First-principles data

Crystal  Space group  System  experiment  Functional  Remark  Result
(10-1)-oriented C16H26Cu2N4O12 surface  P-1  terminated by H (out of CH3O2) over H (out of H2O), CH (out of CH2O), H, C, H, 2 H, H, O, HO (out of CH2O), C, HO (out of H2O), C3N, CH2O2 (out of CH3O2) and O  -  r2SCAN+rVV10  -  tensile surface stress averaged over directions 0.1 N/m
amorphous Sb47Te53  -  -  -  r2SCAN+rVV10  a learned potential made the glass; its conductivities tend to be high  Cahill-Pohl minimum thermal conductivity at 300 K 0.23 W/(m K); Cahill-Pohl minimum thermal conductivity at high temperature 0.23 W/(m K); longitudinal speed of sound 2.18 km/s; transverse speed of sound 1.15 km/s
Ca2Mg12In7  P-3  -  -  DFT-r2SCAN  -  elastic constant (C11) 84.6 GPa; elastic constant (C12) 26.3 GPa; elastic constant (C13) 33.1 GPa; elastic constant (C33) 41.5 GPa; elastic constant (C44) 25.6 GPa; elastic constant (C14) -2.0 GPa
Sr2MnO4  I4/mmm  at 600 K  -  r2SCAN+U  -  lattice thermal conductivity (a) 5.7 W/(m K); lattice thermal conductivity (b) 5.7 W/(m K); lattice thermal conductivity (c) 3.8 W/(m K)
Ho5Ir2  C2/c  -  -  DFT-r2SCAN  -  nearest neighbours (Ho–Ir) 2.72 Å
PrOI  P4/nmm  -  -  r2SCAN+rVV10 shifted to the HSE06 gap  4f levels left out  onset of direct absorption at 1 per μm 5.20 eV; computed onset above band gap 0.52 eV; onset of direct absorption at 10 per μm 5.27 eV; direct absorption at 589 nm 0.00 per μm; efficiency of an ideal solar cell 0.5 μm thick by direct absorption 0.0 %
CuCdVO4  Cmcm  -  -  DFT-r2SCAN  -  rms displacement along one axis at 0 K (Cu) 0.060 Å; rms displacement along one axis at 0 K (Cd) 0.039 Å; rms displacement along one axis at 0 K (V) 0.039 Å; rms displacement along one axis at 0 K (O) 0.062 Å
Hf2AlN  R-3m  -  -  DFT (LDA)  -  density of states within about 0.2 eV of the Fermi level 0.333 states/eV per atom; mean Fermi velocity 4.963 10⁵ m/s
LaRuSi3  I4mm  -  -  HSE12s  -  volume 18 Å³/atom
CuCrO2  C2/m  -  -  r2SCAN+U shifted to the HSE06 gap  -  onset of direct absorption at 1 per μm 3.69 eV; computed onset above band gap 0.43 eV; onset of direct absorption at 10 per μm 3.88 eV; direct absorption at 589 nm 0.00 per μm; efficiency of an ideal solar cell 0.5 μm thick by direct absorption 0.7 %
BiMnFeCmO6  P2_1  -  -  r2SCAN+U  -  field gradient Vzz (Bi) -13.7 ×10²¹ V/m²; field gradient's asymmetry (Bi) 0.72; quadrupole coupling size (Bi) 140 MHz; highest NQR line (Bi) 22.3 MHz; field gradient Vzz (Mn) 0.81 ×10²¹ V/m²; field gradient's asymmetry (Mn) 0.48
Nb11Ni  Immm  -  -  DFT-HSE06  -  volume 17 Å³/atom
YPdAl2  Cmcm  -  -  DFT-HSE06  doubtful: it includes the strain energy of another functional's geometry  formation energy -0.9 eV/atom
BiInS3  Pnma  -  -  r2SCAN shifted to the HSE06 gap + SOC  -  refractive index at long wavelengths 3.04; electronic permittivity 9.24; refractive index at 589 nm 3.65; birefringence at long wavelengths 0.229; birefringence at 589 nm 0.442; onset of direct absorption at 1 per μm 2.09 eV
SrMg2Sb2  P-3m1  -  volume 29.96 Å³/atom (diffraction)  r2SCAN+rVV10  -  volume 30 Å³/atom
(0001)-oriented MgCoO3 surface  R-3  13.5 Å film  -  DFT-r2SCAN  -  surface energy 1.1 J/m2
Zr5Co4Zn  P4/mmm  -  -  DFT-r2SCAN  -  states at the Fermi level 0.44 per eV per atom
NaBC  Cmce  H interstitial defect  -  the study of a defect (r2SCAN, against HSE06's band edges)  -  defect's formation energy in mid-gap, under the growth that favours it 1.41 eV
Na3PuI6  C2  -  -  r2SCAN+rVV10  -  volume 38 Å³/atom
Cs3BeBr5  I4/mcm  -  -  r2SCAN+rVV10  -  energy above hull 3 meV/atom; cohesive energy 3.33 eV/atom; density 4.11 g/cm³
amorphous Ta52Ge26Ti22 oxide  -  -  -  r2SCAN+rVV10  a learned potential made the glass  mean Born charge (Ge) 4.00 e; mean Born charge (O) -2.35 e; mean Born charge (Ta) 6.07 e; mean Born charge (Ti) 4.92 e
MnZnTi2O6  R3  neutral Zn-on-Ti antisite defect (site 2 of 2), 40-atom cell  -  DFT-PBEsol  -  computed gap between filled and empty levels 0.072 eV
BaMgSbH  P3m1  -  -  r2SCAN+rVV10 shifted to the HSE06 gap  -  computed onset above band gap 0.49 eV; onset of direct absorption at 10 per μm 2.84 eV; direct absorption at 589 nm 0.00 per μm; efficiency of an ideal solar cell 0.5 μm thick by direct absorption 6.3 %
IrPdCuGa  F-43m  -  -  HSEsol+SOC  -  volume 13 Å³/atom
MgRh2Al2  P4/mbm  -  -  DFT-r2SCAN  -  field gradient Vzz (Mg) 1.08 ×10²¹ V/m²; field gradient's asymmetry (Mg) 0.00; quadrupole coupling size (Mg) 5.19 MHz; highest NQR line (Mg) 1.56 MHz; field gradient Vzz (Rh) -10.2 ×10²¹ V/m²; field gradient's asymmetry (Rh) 0.11
Tl2LaCeSe4  P2/m  -  -  r2SCAN+rVV10  -  electron mass (along b) 5.8 m_e; electron mass (at 17° from a) 8.3 m_e; electron mass (at 17° from the normal to the ab plane) 14 m_e
YF3  P-3c1  -  -  DFT-r2SCAN  -  shear modulus 59 GPa; Young's modulus 154 GPa
Na2SrMgBi2  Pmc2_1  -  -  r2SCAN+rVV10 shifted to the HSE06 gap  -  refractive index at 589 nm (along a) 4.27; refractive index at 589 nm (along b) 4.07; refractive index at 589 nm (along c) 4.09
TiSb3S8  R-3m  -  -  r2SCAN+rVV10  -  rms displacement at 298 K (Ti, c) 0.152 Å; rms displacement at 298 K (Ti, perpendicular to c) 0.089 Å; rms displacement at 298 K (Sb, c) 0.136 Å; rms displacement at 298 K (Sb, perpendicular to c) 0.086 Å; rms displacement at 298 K (S, c) 0.117 Å; rms displacement at 298 K (S, perpendicular to c) 0.110 Å
CaLa2F8  C2/m  -  -  DFT-r2SCAN  -  highest phonon frequency 481 cm-1; highest longitudinal phonon frequency at gamma 481 cm-1; mean phonon frequency 236 cm-1; Debye temperature of the mean phonon frequency 452 K; widest phonon gap 17 cm-1; zero point energy 43.9 meV/atom
LaAuO  P4/nmm  -  -  MS0  doubtful: the gap is so narrow that the bands may be inverted  hole mass (harmonic mean over directions) 0.677 m_e
Cs2K2NaReO6  C2/m  -  -  r2SCAN shifted to the HSE06 gap  -  refractive index at long wavelengths 1.96; electronic permittivity 3.85; refractive index at 589 nm 2.04; birefringence at long wavelengths 0.053; birefringence at 589 nm 0.062; Abbe number 16